Q: What does GGA-PBE give for BaRh4O8 [I4/m]?
A: The atomic volume is 11.9 A^3/atom.

Q: What does HSE (25% exact exchange in Si, 33% in Ge) defect energies with mass action give for 650 °C-grown Ge_(1−x)Si_x:Ga (x = 5%, Ga concentration 10^20.11 cm⁻³)?
A: The log10 hole carrier concentration (cm-3) is 20.11 and the thermodynamic supersaturation is -0.215 eV.

Q: What does GGA-PBEsol give for CsCl-type RuTi?
A: The mean density of states in a window of roughly ±0.2 eV centred on E<sub>F</sub> is 0.268 states/eV per atom, the average electron speed at the Fermi level is 6.645 10⁵ m/s, the modulus of rigidity (Hill average) is 117.5 GPa, the E<sub>Hill</sub> is 302.0 GPa, the elastic stiffness c11 is 450.9 GPa and the elastic stiffness c12 is 126.5 GPa.

Q: What does r²SCAN give for the (103) scheelite-type lithium scandium tetrafluoride surface?
A: The surface energy is 0.65 J m-2.

Task: estimate the GGA-PBE result for ZnHg<sub>2</sub>CdTe<sub>4</sub> [Pmm2] (uniaxially strained by -2.4% along [001]).
Answer: E(ε) − E(0) 1.519 meV atom⁻¹ and uniaxial normal stress (compression negative) -0.542 GPa

Task: estimate the MACE-MPA-0 (machine-learned potential) result for Mo<sub>2</sub>TiTa [P2/m].
Answer: atomic volume 16.4 A^3/atom

Q: What does r²SCAN give for SnNiY [F-43m] (ISPIN = 1)?
A: The D<sub>calc</sub> is 6.76 g/cm³, the cohesive energy E<sub>c</sub> is 4.64 eV atom⁻¹ and the DOS(E<sub>F</sub>) is 1.35 per eV per atom.

Q: What does EAM (force field) give for L12 Ag<sub>3</sub>Mg [Pm-3m] (-1.6% biaxial strain parallel to (001))?
A: The E(ε) − E(0) is 1.639 meV atom⁻¹ and the mean biaxial stress (tension positive) is -0.990 GPa.

Q: What does GGA-PBEsol give for PtCu [P4/mmm]?
A: The modulus of rigidity (Hill average) is 68.76 GPa, the E<sub>Hill</sub> is 187.3 GPa, the max. Γ phonon freq. (computed cell) is 239.6 1/cm, the ν<sub>VRH</sub> is 0.362, the v<sub>L</sub> (polycrystal) is 4.430 km s⁻¹ and the transverse elastic wave velocity in the polycrystal is 2.061 km s⁻¹.

Q: What does SCAN give for Ca<sub>2</sub>TeSe [P4/mmm]?
A: The atomic volume is 29.5 A^3/atom.

Q: What does PBE+D3(BJ) give for diamond (carbon) (9 GPa)?
A: The atomic volume is 5.5 A^3/atom.
In experiments on C (Fd-3m) at ambient pressure, the volume is 5.67 Å³/atom (293 K, diffraction).

Task: estimate the r²SCAN result for In<sub>13</sub>Ni<sub>4</sub>Y<sub>3</sub> [Pm-3n].
Answer: net magnetic moment μ 0.00 μB/atom

Task: estimate the MACE-MPA-0 (machine-learned potential) result for HfRhCoAl [P4mm].
Answer: lowest Γ-point phonon frequency excluding acoustic modes (imaginary reported as negative) 114.3 1/cm

Q: What does GGA-PBE give for Li4CuB4 [P-3m1]?
A: The bulk modulus K is 45 GPa.

Task: estimate the DFT-LDA result for TaRuRhAl [P4mm].
Answer: mean density of states in a window of roughly ±0.2 eV centred on E<sub>F</sub> 0.602 states/eV per atom and average electron speed at the Fermi level 4.316 10⁵ m/s

Q: What does anisotropic Eliashberg theory in PBEsol give for ZrNiAl-type SnPtLa?
A: The anisotropic Eliashberg T<sub>c</sub> is 0.0 K.